Simulation summary

Q: What does PBEsol+DMFT at 600 K with a fixed double counting, paramagnetic give for GaTiFe₂ (No. 225) (double counting: fixed, bands: pbesol, kelvin: 600)?
A: The theoretical paramagnetic-phase band gap from dynamical mean-field theory is 0.0 eV, the DMFT quasiparticle mass enhancement m*/mb is 1.67, the Sommerfeld coefficient γ per formula unit from DMFT is 22.1 mJ/(mol K²), the largest long-lived local moment along one axis in paramagnetic DMFT is 0.56 Bohr magnetons and the largest DMFT instantaneous on-site magnetic moment (z component) is 1.83 Bohr magnetons.

Q: What does r2SCAN+rVV10 give for K4LaNp3Te8 (R-3m)?
A: The formation energy is -1.5 eV atom⁻¹.

Q: What does r2SCAN shifted to the HSE06 gap give for IrAgF₅ (No. 15)?
A: The nb(589 nm) is 2.08, the n (λ = 589 nm, E nearly ⊥ ab) is 2.45 and the refractive index n at 9° from [100] (λ = 589 nm) is 3.09.

Task: estimate the DFT (r2SCAN) result for ReCePO (No. 129).
Answer: N(EF) including spin-orbit coupling 0.85 per eV per atom

Q: What does DFT (r2SCAN) give for InPtRh₂Sc₄ (No. 166)?
A: The ε2 at 3 eV excluding the intraband (Drude) term is 9.9 and the ε2 at 5 eV excluding the intraband (Drude) term is 11.

Task: estimate the r2SCAN+rVV10 shifted to the HSE06 gap result for C11H8Cl4N3ORe (P-1).
Answer: theoretical absorption edge offset above Eg 0.06 eV, direct absorption onset at α = 10 μm⁻¹ 2.09 eV and ideal solar cell efficiency for a 0.5 μm thick absorber with direct absorption only 20.9 %

Q: What does DFT (r2SCAN) give for Cr4AuGaC2 (P-6m2)?
A: The mean Bader atomic volume of chromium is 9.6 Å^3, the mean Bader atomic volume of gold is 20.8 Å^3, the mean Bader atomic volume of gallium is 18.0 Å^3 and the mean Bader atomic volume of carbon is 10.2 Å^3.

Q: What does DFT (r2SCAN) give for a (100)-oriented surface of MgAs₂ (No. 33)?
A: The surface energy γ is 0.4 J/m2.

Q: What does DFT (r2SCAN) give for MgPd4P2 (Cmmm)?
A: The second-order elastic constant C44 is 38.1 GPa, the second-order elastic constant C55 is 10.8 GPa and the second-order elastic constant C66 is 52.4 GPa.

Q: What does DFT (PBEsol) give for a neutral Zn-on-Sc antisite (13-fold site) in YSc2Zn (P4mm) (32-atom cell)?
A: The density of states within about 0.4 eV of the Fermi energy is 1.346 states/eV per atom.

Task: estimate the PET-OMat-S+D3(BJ) (machine-learned potential) result for C₈H₇BrO₂ (No. 2) (at 2 GPa).
Answer: volume per atom 9 A^3/atom
In the lab, C8H7BrO2 (P-1) at ambient pressure shows a volume of 10.70 Å³/atom (173 K, diffraction).

Task: estimate the r2SCAN with HSE06 band edges result for interstitial Li in PdF4 (Fdd2) (remark: further charges may be stable).
Answer: unpaired electron number in the q = +1 state 0.00 and unpaired electron number in the q = 0 state 1

Q: What does r2SCAN with HSE06 band edges give for crystalline Zr₃TiN₄ on a-Al₂O₃, interfacial oxygen 4.5 nm⁻² (remark: a learned potential made the glass; doubtful)?
A: The p-type Schottky barrier is 3.474 eV.

Q: What does PBE0 give for ZnLuF₅ (No. 15)?
A: The theoretical electronic band gap is 8.5 eV.

Q: What does DFT (r2SCAN) give for Tl₂Ag₃P₃O₁₂ (No. 15)?
A: The bulk-to-shear modulus ratio is 3.23, the vl is 4.25 km s⁻¹, the sound velocity vT (shear mode) is 1.99 km s⁻¹, the mean sound velocity vm is 2.24 km s⁻¹, the Debye temperature TD is 284 K and the κph,min is 0.83 W/(m K).

Task: estimate the r2SCAN+rVV10 with HSE06 band edges result for a tetragonal Zn₃P₂(101)/tetragonal La₂O₂Te(101) junction.
Answer: hole barrier from Zn₃P₂ into La₂O₂Te 0.918 eV and electron barrier from La₂O₂Te into Zn₃P₂ -0.527 eV